Formula; Symmetry; System; Method; Remark; Result; experimental value
Ca₃LaAs₃; P2₁3; -; r2SCAN+rVV10 and r2SCAN; -; "strongest IR peak position 182 cm^-1; integrated molar absorption coefficient of the strongest IR band 1084 km/mol; total infrared intensity 2967 km/mol; highest polar longitudinal optical phonon frequency 240 cm^-1"; -
K₂Cd(SeCN)₄·2H₂O; C2/c; -; r2SCAN+rVV10; -; average volume per atom 18 Å^3/atom; volume = 18.75 Å³/atom (170 K, diffraction)
Sr₂Ag₃Sn₄Ge; P-4m2; -; DFT (r2SCAN); -; "intensity reflection coefficient at 450 nm 52 %; intensity reflection coefficient at 550 nm 53 %; intensity reflection coefficient at 633 nm 52 %; intensity reflection coefficient at 650 nm 53 %"; -
LaHfAgN; Cmcm; -; AM05; -; N(E) within ~0.2 eV of EF 0.478 states/eV per atom; -
CaGa₂Se₂Te₂; Cccm; -; hybrid DFT (HSE06); -; calculated bandgap energy 1.8 eV; -
Li₂CeP₂; P-3m1; -; DFT (r2SCAN); -; "first-order pressure coefficient of the electronic gap 17.0 meV/GPa; calculated band gap volume deformation potential -0.98 eV; calculated dE_g^dir/d ln V -1.12 eV; bulk modulus of elasticity 57.4 GPa"; -
Sn₂Pb₂CGe₃; Pmm2; -; DFT (PBEsol); -; min. optical phonon freq. at Γ (imag. as negative) 28.58 cm^-1; -
Li₅Cu₃; P4/mmm; -; DFT (PBEsol); -; intrinsic resistivity at 300 K 8 micro-ohm cm; -
Na₃Eu₂(BO₃)₃; Amm2; -; hybrid DFT (HSE06); -; calculated bandgap energy 3.1 eV; -
Tl-2212 (Tl₂Ba₂CaCu₂O₈); -; -; r2SCANh; -; "lattice constant a 3.850 Å; lattice parameter c 29.895 Å"; a = 3.856 Å (Tl-2212, oxygen content 8+delta)
V₂C; Pnma; -; DFT (r2SCAN); -; "elastic stiffness constant C11 484 GPa; elastic stiffness constant C12 128 GPa; elastic stiffness constant C13 151 GPa; elastic stiffness constant C22 491 GPa; elastic stiffness constant C23 108 GPa; elastic stiffness constant C33 460 GPa"; -
orthorhombic ZnGeN₂; -; +1.5% (001) biaxial strain; DFT (r2SCAN); -; "E_strain 6.360 meV/atom; half-trace of the in-plane stress tensor (compression negative) 5.836 GPa"; -
Nb₃CrN₄; R-3m; using the Hf₃CrN₄ cell parameters; DFT (PBEsol); -; spin polarization around the Fermi energy 7.37 %; -
beta-Ga₂O₃; -; O–O complex (Oᵢ–Oᵢ); PBE0; -; "metastable double donor level (2+/+) above Ev 1.73 eV; metastable donor level (+/0) above Ev 1.72 eV"; -
Mg₂PtPd; P4/mmm; -; DFT (PBEsol); -; formation energy -0.8 eV/atom; -
Zr₂IrGa₂; P4/mbm; -; DFT (r2SCAN); -; "intensity reflection coefficient at 450 nm 50 %; intensity reflection coefficient at 550 nm 47 %; intensity reflection coefficient at 633 nm 47 %; intensity reflection coefficient at 650 nm 48 %"; -
LiSbS2; R-3; -; DFT (r2SCAN); -; "optical permittivity ε_opt 7.22; ε0 − ε∞ 14.5; optical index n 2.69; optical anisotropy Δn 0.372; normal-incidence reflectance below the band gap 0.209; electronic polarisability 14.3 Å³ per formula unit"; -
NbMo4Pt2Cu; P-4m2; -; r2SCAN+SOC; -; N(E) within ~0.4 eV of EF 0.722 states/eV per atom; -
Ca3Pa2PuN6; C2/m; -; DFT (r2SCAN); -; "nearest-neighbour bond length d(Pa–N) 2.26 Å; nearest-neighbour bond length d(Pu–N) 2.48 Å; nearest-neighbour bond length d(Ca–N) 2.51 Å"; -
RaPtCm₂O₅; P4/mbm; -; DFT (r2SCAN); -; "mean atoms-in-molecules (AIM) basin volume for Ra 25.1 Å^3; mean atoms-in-molecules (AIM) basin volume for Pt 18.4 Å^3; Bader basin volume averaged over Cm sites 16.2 Å^3; mean atoms-in-molecules (AIM) basin volume for O 12.1 Å^3"; -
MgPtGa₂; Cmcm; -; DFT (r2SCAN); -; density of states at the Fermi level 0.32 per eV per atom; -
TlIn₃S₃; Pnnm; temperature: 300, bands: hse06, carriers: electrons, doping: 19; AMSET without the carriers' screening of phonons (r2SCAN's bands fitted to HSE06's, with spin-orbit coupling); -; "AMSET-calculated electron mobility μe at 300 K 138 cm2/V·s; second-best-axis μn at 300 K computed with AMSET 140 cm2/V·s; polar optical phonon (POP) fraction of intrinsic electron scattering at 300 K 99 %; electron POP scattering rate at 300 K (undoped crystal) 55.3 per ps; electron mobility at n = 10¹⁹ cm⁻³ and 300 K (AMSET) 111 cm2/V·s; σ (AMSET, ne = 10¹⁹ cm⁻³, T = 300 K) 178 S/cm"; -
Lu₂Zr₂O₇; C2/m; -; DFT (r2SCAN); -; "conduction-band effective mass at 7° from the normal to the (001) plane 0.47 m0; me* at 7° from a 0.52 m0; me* along b 0.56 m0"; -
Nb2WVC4; Cm; -; hybrid DFT (HSE06); -; N(E) within ~0.2 eV of EF 0.345 states/eV per atom; -
Ca₂TiGeO₆; I4/m; -; DFT-LDA; -; formation energy -3.1 eV/atom; -
BaYF₅; C2/c; -; DFT (r2SCAN); -; "convex hull distance ΔE_hull 8 meV/atom; E_coh 5.89 eV/atom; D_calc 5.09 g cm⁻³"; -
AuAl₈; I4/mmm; (001)-oriented surface, t_film = 8.0 Å; r2SCAN+rVV10; doubtful: it includes the strain energy of another functional's geometry; surface energy σ 1.2 J/m^2; -
Zr₃Cu₄Ge₂; P-62m; -; DFT (r2SCAN); -; K0 145 GPa; -
Cs₂CuAs; Cmcm; -; r2SCAN+rVV10; -; "hole effective mass along a 1.0 m0; hole mass parallel to the c-axis 1.5 m0; hole eff. mass (b direction) 6.3 m0"; -
Mn₃SiSe₅; P-1; -; r2SCAN+rVV10; -; net spin moment 0.0 μB per atom; -
antiperovskite Sr₃SnO; -; -; hybrid DFT (HSE06); -; min. optical phonon freq. at Γ (imag. as negative) 85.28 cm^-1; -
YZnPO; R-3m; Al dopant on a Zn site (Al_Zn); r2SCAN with HSE06 band edges; -; "zero-phonon line energy E_ZPL for capture of a hole by the defect with charge 0 1.81 eV; E_rel (h⁺ capture at q = 0) 0.57 eV; mean phonon energy ħω for hole capture at q = 0 50 meV; S (Huang–Rhys, lower bound) for h⁺ capture at q = 0 11.5; classical hole capture barrier from the configuration coordinate diagram (initial charge 0) 0.67 eV; emission peak energy for radiative hole capture in charge state 0 1.24 eV"; -